Calculated properties

r²SCAN run on Ag2SbAsS4 (space group Imma, no. 74) finished: Ag-4d N(E_F) per eV per Ag atom = 0.007, Sb-5s N(E_F) per eV per Sb atom = 0.013, Sb-5p N(E_F) per eV per Sb atom = 0.008, As-4s N(E_F) per eV per As atom = 0.00, As-4p N(E_F) per eV per As atom = 0.062, S-3p N(E_F) per eV per S atom = 0.017
r2SCAN+U run on BaMn2(PO4)2 (space group R-3, no. 148) finished: in-plane (ab) hole effective mass = 5.7 m0
HSE run on K2GeOS2 (space group P21/c) finished: calculated band gap = 3.8 eV
MS2 run on ordered Sn0.25Si0.75 (space group Cmcm, no. 63) finished: mean atomic volume = 23 Å3/atom
r²SCAN run on Mn3Ni0.75Cu0.25N (space group Pm-3m, no. 221), randomly mixed alloy finished: energy of mixing = -6.1 meV/atom, regular-solution coefficient of the mixing energy = -0.164 eV per shared site, net spin magnetic moment per atom = 0.00 μB/atom, crystal density = 6.73 g/cc, relative excess volume V^E/V_Vegard = -0.2 %
r2SCAN+rVV10 shifted to the HSE06 gap run on Ba6PtS5 (space group C2/m, no. 12) finished: long-wavelength refractive index = 2.29, electronic contribution to the dielectric constant = 5.24, index of refraction at 589 nm = 2.46, long-wavelength birefringence = 0.001, birefringence Δn at 589 nm = 0.002, constringence = 9.1
r²SCAN run on spinel NiCr2O4 (space group Fd-3m, no. 227) finished: B_0 = 191 GPa; vs experiment: NiCr2O4 (I41/amd): bulk modulus 183 GPa (powder, 300 K, synchrotron XRD in helium-loaded diamond-anvil cell)
r²SCAN run on CaAg4In2 (space group R-3m, no. 166) finished: reflectance at 450 nm = 53 %, reflectance at 550 nm = 78 %, reflectance at 633 nm = 82 %, reflectance at 650 nm = 82 %
r²SCAN run on Pr3Ni6Si2 (space group Im-3m, no. 229) finished: number of interstitial electrons per formula unit = 0.11
r²SCAN run on La3Pt4 (space group R-3) finished: average atomic basin volume of lanthanum from Bader analysis = 20.2 Å3, average atomic basin volume of platinum from Bader analysis = 25.7 Å3
r²SCAN run on Ca3UP4 (space group P2/c, no. 13) finished: energy above hull (E_hull) = 57 meV/atom, cohesive energy of the solid = 4.45 eV per atom, crystal density = 4.19 g/cc, ΔH_f (incl. SOC) = -1.312 eV per atom
HSE run on Sr2Ti2O5 (space group Cc) finished: largest absolute integrated magnetization in any Ti atomic sphere = 0.66 μB
r2SCAN + spin-orbit coupling run on ScNi9Al2 (space group P4/mmm) finished: net spin magnetization = 0.20 T
HISS+SOC run on KB3S5 (space group P1, no. 1) finished: calculated E_g (direct) = 4.093 eV
r²SCAN run on K2BaCu(NO2)6 (space group Fmmm, no. 69) finished: effective mass of holes in the c direction = 1.4 m0, hole mass along the b-axis = 22 m0
r²SCAN run on K3Lu(BO3)2 (space group Pnnm, no. 58) finished: electron m* (∥ a) = 0.43 m0, electron effective mass m_e* along the b direction = 0.67 m0, electron m* (∥ c) = 0.67 m0
SevenNet-0 (machine-learned potential) run on Lu3IrO (space group R-3c, no. 167) finished: formation energy = -1.5 eV per atom
r2SCAN with HSE06 band edges run on Ba3W2O9 (space group R-3c, no. 167), substitutional Pm impurity at the Ba site finished: unpaired electron count excluding 4f shells at charge +1 = 0.00, unpaired electron count excluding 4f shells at charge 0 = 1, unpaired electron count excluding 4f shells at charge -1 = 0.00
r2SCAN+rVV10 run on Cs2PtTeSe (space group Imm2, no. 44) finished: number of 5p electrons per cesium atom in filled states = 6.0, normalized first moment of the occupied Cs 5p projected density of states about the VBM = -9.22 eV, number of 5d electrons per platinum atom in filled states = 9.0, normalized first moment of the occupied Pt 5d projected density of states about the VBM = -2.57 eV, number of 5s electrons per tellurium atom in filled states = 1.8, normalized first moment of the occupied Te 5s projected density of states about the VBM = -11.15 eV
DFT-LDA run on Ta2VSnSe8 (space group P3m1), -2% uniaxial strain along [11-20] finished: net magnetic moment μ = 0.1 μB/atom
MACE-MPA-0 (machine-learned potential) run on Hf2NbRh6Zn3 (space group Immm), -2.25% uniaxial strain along [010], other dimensions held finished: lowest Γ-point phonon frequency excluding acoustic modes (imaginary reported as negative) = 57.53 cm⁻¹
r²SCAN run on Fe3Ni3Al2 (space group Pmmm, no. 47) finished: L* (CIELAB colour) = 77, CIE a* = -1, b* coordinate in CIELAB colour space = 1, chroma C* = 1
r²SCAN run on Sc2GeS (space group R-3m) finished: D(E_F) = 0.20 per eV per atom
LAK run on blue vitriol (CuSO4·5H2O) finished: spin moment of copper = 0.80 μB
SG4 run on ordered Cd0.75Hg0.25S (space group R3m, no. 160) finished: calculated band gap = 0.5 eV
Boltzmann equation in r2SCAN run on PbSiTeO6 (space group P312) finished: r2SCAN BTE coherent share of κ_lat at 300 K = 3.21 %, lattice thermal conductivity anisotropy ratio κ_max/κ_min at 300 K (BTE, r2SCAN) = 2.64, lattice contribution to the thermal conductivity along the least conducting axis at 300 K, calculated by solving the BTE with the r²SCAN functional = 2.64 W m-1 K-1, average phonon linewidth-to-frequency ratio at 300 K from the Boltzmann transport equation with r2SCAN = 1.27 %, isotropic average of the lattice thermal conductivity at 300 K at the r2SCAN level = 5.5 W m-1 K-1
PBEsol + spin-orbit coupling run on SrAu2Al5 (space group Immm, no. 71) finished: electrical resistivity along the a axis at 300 K = 14 uOhm cm, b-axis resistivity at 300 K = 24 uOhm cm, c-axis resistivity at 300 K = 23 uOhm cm
r2SCAN+rVV10 run on SrBi2Se4 (space group R-3m), at 600 K finished: lattice component of thermal conductivity (κ_l) = 1.1 W m-1 K-1, isotopically pure lattice thermal conductivity = 1.1 W m-1 K-1, κ_ph with boundary scattering for 100 nm grains = 0.95 W m-1 K-1, lattice thermal diffusivity α_L = 0.82 mm²/s, C_V per unit volume = 1.39 MJ/(m³ K), anharmonic phonon linewidth as a percentage of phonon frequency (weighted by heat capacity) = 6.0
r²SCAN run on Y5AuZn4 (space group P4/mmm, no. 123) finished: average atomic basin volume of yttrium from Bader analysis = 17.2 Å3, average atomic basin volume of gold from Bader analysis = 31.2 Å3, average atomic basin volume of zinc from Bader analysis = 27.5 Å3
HSE run on ordered Mg0.75Cd0.25O (space group Pmmm, no. 47) finished: calculated minimum direct energy gap = 4.39 eV, bandgap calculated with spin–orbit coupling (SOC) = 3.44 eV
r²SCAN run on Ag2MnGeS4 (space group I-4), at 300 K finished: force from third-order IFCs as % of that from second-order IFCs at classical thermal displacements = 23, percentage of the inverse lifetime of heat-carrying phonons due to four-phonon collisions = 31, wave-like tunneling share of κ_L in percent = 21
r²SCAN run on La6AuZn5 (space group Immm) finished: number of 5d electrons per lanthanum atom in filled states = 2.6, lanthanum 5d band centre (filled states only, Fermi level at zero) = -1.68 eV, number of 4f electrons per lanthanum atom in filled states = 0.2, lanthanum 4f band centre (filled states only, Fermi level at zero) = -1.12 eV, number of 5d electrons per gold atom in filled states = 9.5, gold 5d band centre (filled states only, Fermi level at zero) = -4.93 eV